r2SCAN meta-GGA predicts that double perovskite LaMgNaO$_6$W (C2/m) has a sodium electric field gradient (V$_{zz}$) of -0.88 ×10²¹ V/m², a Na-site field-gradient asymmetry parameter of 0.10, a modulus of the sodium nuclear quadrupole coupling e²Qq/h of 2.22 MHz, a highest-frequency Na NQR line of 1.11 MHz, a lanthanum electric field gradient (V$_{zz}$) of -13.6 ×10²¹ V/m² and a La-site field-gradient asymmetry parameter of 0.40. r2SCAN meta-GGA gives NiAs-type PtSn (P63/mmc) an a-axis plasma energy of 8.1 eV and a c-axis plasma frequency of 5.9 eV. HSE12s+SOC predicts that the (010) double perovskite BiLuO$_6$Sr$_2$ surface (film 8.9 angstroms in thickness) has a surface ionization potential (IP) of 6.68 eV. HSE06 hybrid DFT predicts that tetragonal Mo$_5$Si$_3$ (I4/mcm) has a magnetic moment per atom of 0.05 μB/atom. PBEsol+DMFT predicts that Ca$_2$NiRhZn (Imm2) (pressurized to 3 GPa) has a largest long-lived d-shell local moment in the paramagnetic state of 0.051 μB, a largest equal-time local magnetic moment of any d shell of 0.939 μB and a quasiparticle mass renormalization of 1.131. r2SCAN meta-GGA gives La2PtZn3Ga4 (P-4m2) a ħω_p of 4.72 eV, an RMS Fermi velocity of 6.47 ×10⁵ m/s, a product of electrical resistivity ρ and carrier mean free path λ of 15.3 ×10⁻¹⁶ Ω m², a lowest plasma frequency ω$_p$ of 4.26 eV, a maximum plasma frequency of 4.93 eV and a best-axis ρλ of 14.1 ×10⁻¹⁶ Ω m². r2SCAN meta-GGA predicts that As$_2$IrLa$_2$O$_2$Rh (P$\bar{4}$m2) has a mean atomic volume of 18.2 Å^3/atom. HSE06 hybrid DFT gives Lu$_{\mathrm{Si}}$ in melt-quenched amorphous Si$_{33.33}$O$_{66.67}$ (averaged over sites) (remark: this method missed its lab check; a learned potential made the glass; HSE06 spreads holes too much in silica) a vertical trap level above the valence band edge for q = 0 → -1 of 4.03 eV, a vertical CTL (0 → -1) depth from the CBM of 3.46 eV, a vertical trap level above the valence band edge for q = -1 → 0 of 0.83 eV and a vertical CTL (-1 → 0) depth from the CBM of 6.66 eV. BEEF-vdW gives CNTa$_2$V$_2$ (Imm2) a calculated energy band gap of 0.00 eV. In the lab, Ce(SO4)(OH) (P21/c) shows a volume of 11.77 Å³/atom (293 K, diffraction). r2SCAN+U gives Ce(SO4)(OH) (P21/c) a mean atomic volume of 11.8 Å^3/atom. r2SCAN meta-GGA predicts that Al$_8$Au$_4$BaSi (P4mm) has a 450 nm reflectance of 49 %, a 550 nm reflectance of 36 %, a 633 nm reflectance of 41 % and a 650 nm reflectance of 42 %. PET-OMAD-S+D3(BJ) (machine-learned potential) gives Mg$_2$Se$_3$Te$_2$Zn$_3$ (Cm) an enthalpy of formation of -0.67 eV per atom. Measurements on O2Sn (P42/mnm) find a surface electron affinity of 4.45 eV. HSE06 hybrid DFT predicts that the (110) rutile O$_2$Sn surface (P4$_2$/mnm) (top layer O, then Sn$_2$O$_2$, from the bulk band edges) has a surface electron affinity (EA) of 6.35 eV. r2SCAN meta-GGA predicts that WCoNi2 (Cmcm) has a nickel electric field gradient (V$_{zz}$) of -2.07 ×10²¹ V/m², a Ni-site field-gradient asymmetry parameter of 0.75, a modulus of the nickel nuclear quadrupole coupling e²Qq/h of 8.10 MHz and a highest-frequency Ni NQR line of 4.42 MHz. r2SCAN meta-GGA predicts that Ca$_3$PdSn$_5$ (P$\bar{6}$2m) has an unscreened intraband plasma energy of 4.22 eV, a minimum principal-axis bare plasma energy ħω_p,min of 3.67 eV, a position of the lowest plasmon resonance of 12.58 eV, a plasmonic figure of merit −ε′/ε″ at 633 nm of 0.16, an opaque-surface solar absorptance α$_{sol}$ of 41 % and a visible light transmission (VLT) through a 10 nm film of 23 %. r2SCAN meta-GGA gives Ni$_2$Sc$_2$Sn (Cmmm) a calculated energy band gap of 0.00 eV.